Computed values

PET-MAD-S 1.6 (machine-learned potential) gives RhCu7 in Fm-3m (+1% biaxial strain in the (001) plane) a volume of 11.9 Å³/atom. DFT (r2SCAN) gives tetragonal Ti$_{2}$VFe$_{5}$B$_{2}$ in #127 a volume of 10.3 Å³/atom. r2SCAN+rVV10 predicts that tetragonal BaSrAu in #107 has a volume of 37.7 Å³/atom. r2SCAN+rVV10 predicts that orthorhombic KCeAuS$_{3}$ in #63 has a volume of 24.5 Å³/atom. DFT (LDA) predicts that alpha-iron has a volume of 10.5 Å³/atom. Measurements on Fe (Im-3m) find a volume of 11.76 Å³/atom (298 K, diffraction). DFT (r2SCAN) predicts that orthorhombic Co$_{2}$Ni in #71 has a volume of 10.6 Å³/atom. WC gives WPtNi in I4mm a volume of 13.7 Å³/atom. r2SCAN+SOC predicts that Ti4ZrC4 in I4/m has a volume of 11.9 Å³/atom. DFT (r2SCAN) predicts that monoclinic Rb$_{3}$Ca$_{2}$RhO$_{6}$ in #12 has a volume of 15.7 Å³/atom. r2SCAN+D4 predicts that BaMg2P2O8 in P-3 has a volume of 15.2 Å³/atom. DFT (r2SCAN) gives rhombohedral Cs$_{2}$LiAg$_{3}$F$_{12}$ in #148 a volume of 16.6 Å³/atom. hybrid DFT (HSE06) gives tetragonal KAlTe$_{2}$ in #84 a volume of 49.7 Å³/atom. r2SCAN+rVV10 gives trigonal LiInNpCl$_{6}$ in #163 a volume of 28.9 Å³/atom. DFT-PBEsol gives hexagonal NbMoIr$_{6}$ in #187 a volume of 14.4 Å³/atom. DFT-PBEsol predicts that Na2SrCaSb2 in P-4m2 (3 + 3 superlattice) has a volume of 34.3 Å³/atom. DFT (r2SCAN) gives Ag2CdGeTe4 in I-42m a volume of 32.3 Å³/atom.